{"compound": "monoclinic Al13Fe4", "method": "rVV10", "total magnetic moment per atom [μ_B/atom]": 0.00}
{"compound": "CoMo", "space_group": "P4/mmm, no. 123", "method": "PBEsol", "average DOS within approximately ±0.2 eV of the Fermi level [states/eV per atom]": 0.638, "Fermi velocity averaged over the Fermi surface [10⁵ m/s]": 5.316}
{"compound": "CuYF5", "space_group": "C2/c, no. 15", "method": "r2SCAN+U", "calculated direct band gap [eV]": 3.28}
{"compound": "LaSb (100) on top of rhombohedral MoS2 (0001)", "method": "r2SCAN+rVV10", "remark": "this method failed a lab check: work of separation", "interfacial work of separation [J/m^2]": 0.497}
{"compound": "Hg3Te2Se", "space_group": "C2, no. 5", "method": "r2SCANh", "volume [Å³/atom]": 31.3}
{"compound": "InPO3", "space_group": "P-421c, no. 114", "method": "r2SCAN+rVV10", "electron effective mass for density of states calculations [mₑ]": 1.6, "effective density of states for electrons at T = 300 K [cm⁻³]": 5.2e+19, "energy separation between the two lowest conduction bands [eV]": 0.18, "effective mass of a hole (m*h) [mₑ]": 1.2, "density of states effective mass of holes [mₑ]": 1.4, "effective density of states in the valence band at 300 K [cm⁻³]": 4e+19}
{"compound": "TiBa3P3", "space_group": "Cmce, no. 64", "method": "r2SCAN+rVV10", "total magnetic moment per atom [μ_B/atom]": 0.11}
{"compound": "GaZnFe", "space_group": "P-3m1, no. 164", "method": "r²SCAN", "spin-spiral stabilization energy relative to the most stable collinear configuration [meV per magnetic atom]": 0.0, "magnitude of the spin-spiral wave vector q [° per nm]": 0, "angular deviation δθ from collinearity for the nearest twisted spin pair in the magnetic spiral [degrees]": 0.00}
{"compound": "LuNa3Si2O7", "space_group": "P63/m, no. 176", "method": "HSE06", "calculated electronic band gap [eV]": 5.68}
{"compound": "RhSrBa2O6", "space_group": "Fm-3m, no. 225", "method": "r²SCAN", "remark": "has imaginary modes; without LO-TO splitting", "maximum zone-center phonon frequency (no LO-TO splitting) [cm-1]": 743}
{"compound": "SnCu2O3", "space_group": "Imm2, no. 44", "system": "conduction-band electrons", "method": "r2SCAN + spin-orbit coupling", "remark": "The undoped crystal's own electrons and holes change the coefficient by 10 μV/K or more up to 10²¹ per cm³ at 300 K, up to 10²¹ at 600 K and up to 10²¹ at 900 K, and the second set's often at heavier doping and lower temperature too. Those values hang on the overlap, and on giving electrons and holes the same relaxation time. r2SCAN can close a real gap. HSE06 gives these bands no gap", "maximum S²σ/τ at 300 K [×10¹⁰ W/(m K² s)]": 5.8, "maximum S²σ/τ at 600 K [×10¹⁰ W/(m K² s)]": 11, "maximum S²σ/τ at 900 K [×10¹⁰ W/(m K² s)]": 13}
{"compound": "lime (CaO)", "system": "(110) plane strained biaxially by +2%, remaining dimensions unchanged", "method": "r²SCAN", "frequency of the lowest Γ-point optical mode (negative values denote imaginary frequencies) [cm-1]": 245.2}
{"compound": "Pd3Cu", "space_group": "Pm-3m", "method": "r²SCAN", "average QTAIM atomic volume of Pd [Å3]": 15.1, "average QTAIM atomic volume of Cu [Å3]": 11.1}
{"compound": "CaY2IrO6", "space_group": "P21/c", "method": "r²SCAN", "elastic constant C46 [GPa]": -6.7}
{"compound": "AlRuY2C", "space_group": "P4/mmm, no. 123", "method": "r²SCAN", "real part ε1 of the complex permittivity for 633 nm light": 1.9, "dielectric loss factor ε″ at 633 nm wavelength": 20}
{"compound": "ScFeF5", "space_group": "P21/c, no. 14", "method": "r2SCAN+U", "E_hull [meV/atom]": 54, "density ρ [g/cc]": 3.23}
{"compound": "TiRhCa2O6", "space_group": "P21/c, no. 14", "method": "r²SCAN", "rms displacement u_rms of Ca along [100] at T = 298 K [Å]": 0.082, "root mean square displacement (RMSD) of Ca along the crystallographic b axis at 298 K [Å]": 0.081, "square root of the c-axis mean-square displacement (MSD) of Ca at 298 K [Å]": 0.083, "rms displacement u_rms of Rh along [100] at T = 298 K [Å]": 0.050, "root mean square displacement (RMSD) of Rh along the crystallographic b axis at 298 K [Å]": 0.049, "square root of the c-axis mean-square displacement (MSD) of Rh at 298 K [Å]": 0.049}
{"compound": "CoAl (110) on top of MnAl (201), fit 2", "method": "r2SCAN+rVV10", "interfacial work of separation [J/m^2]": 3.65, "d_min (film–substrate) [Å]": 2.44, "CPD [eV]": 0.755}
{"compound": "ZrIn7Hg16Ag8Se32", "space_group": "P1, no. 1", "method": "r2SCAN+rVV10", "modulus of rigidity (G) [GPa]": 11, "elastic modulus (E) [GPa]": 30}
{"compound": "BaCa(SO4)2", "space_group": "P-3m1", "system": "electrons", "method": "r2SCAN + spin-orbit coupling", "Seebeck coefficient (1e+18 cm⁻³ doping, 300 K) [uV/K]": -443, "Seebeck coefficient (1e+19 cm⁻³ doping, 300 K) [uV/K]": -250, "Seebeck coefficient (1e+20 cm⁻³ doping, 300 K) [uV/K]": -90, "Seebeck coefficient (1e+21 cm⁻³ doping, 300 K) [uV/K]": -20}
{"compound": "Ag2SrBaAs2", "space_group": "P-3m1, no. 164", "method": "GW (G0W0@HSE06)", "renormalisation factor Z at the valence-band maximum": 0.76, "Z_CBM": 0.77}
{"compound": "CaLaTeSe", "space_group": "R3m", "method": "r2SCAN+rVV10", "Te 5p-band center vs. EF (occupied states) [eV]": -3.73, "occupation n_4p per Se atom": 4.9, "Se 4p-band center vs. EF (occupied states) [eV]": -4.38}
{"compound": "Ga8Au5Cs", "space_group": "Cmmm, no. 65", "system": "(010) surface plane", "method": "r2SCAN+rVV10", "surface energy per unit area [J/m^2]": 0.34}
{"compound": "CaLa2B10O19 (lanthanum calcium borate)", "space_group": "C2, no. 5", "system": "conduction-band electrons", "method": "r2SCAN + spin-orbit coupling", "remark": "The electrons are so heavy that they may hop rather than move in bands, which the calculation assumes", "Seebeck coefficient (1e+18 cm⁻³ doping, 300 K) [uV/K]": -851, "Seebeck coefficient (1e+19 cm⁻³ doping, 300 K) [uV/K]": -653, "Seebeck coefficient (1e+20 cm⁻³ doping, 300 K) [uV/K]": -454, "Seebeck coefficient (1e+21 cm⁻³ doping, 300 K) [uV/K]": -256}
{"compound": "IrSrTeO6", "space_group": "P-31c, no. 163", "method": "r²SCAN", "Sr RMS displacement per axis at 298 K [Å]": 0.087, "Ir RMS displacement per axis at 298 K [Å]": 0.065, "Te RMS displacement per axis at 298 K [Å]": 0.067, "O RMS displacement per axis at 298 K [Å]": 0.091}
{"compound": "Ir5Cu5In2", "space_group": "P2/m, no. 10", "system": "1/1 SL", "method": "r²SCAN", "average distance from Cu to its 12 nearest neighbors [Å]": 2.724, "average distance from Ir to its 12 nearest neighbors [Å]": 2.722}
{"compound": "NiY3Te", "space_group": "C2/m, no. 12", "method": "r2SCAN+rVV10", "elastic constant C44 [GPa]": 31.8, "elastic constant C55 [GPa]": 38.9, "elastic constant C66 [GPa]": 33.4, "elastic constant C15 [GPa]": -0.5, "elastic constant C25 [GPa]": 2.7, "elastic constant C35 [GPa]": 10.1}
{"compound": "Er2TbTl3Se6", "space_group": "C2/m, no. 12", "method": "r2SCAN+rVV10", "effective mass of electrons along the crystallographic a axis [mₑ]": 0.62, "me*[010] [mₑ]": 0.65, "electron effective mass perpendicular to the ab plane [mₑ]": 1.1}
{"compound": "black phosphorus (P)", "space_group": "Cmce, no. 64", "measured": "band gap = 0.33 eV (black phosphorus (orthorhombic), 4.4 K, scanning tunneling spectroscopy)", "method": "HSE06", "calculated electronic band gap [eV]": 0.67}
{"compound": "AlGaNAs", "space_group": "P-4m2, no. 115", "method": "LAK", "average DOS within approximately ±0.2 eV of the Fermi level [states/eV per atom]": 0.090}
{"compound": "Sc2BiP", "space_group": "P63/mmc", "method": "r²SCAN", "total magnetic moment per atom [μ_B/atom]": 0.00}
{"compound": "AlSi3C3N", "space_group": "P3m1", "system": "(11-20) surface", "method": "r²SCAN", "surface energy per unit area [J/m^2]": 2.78}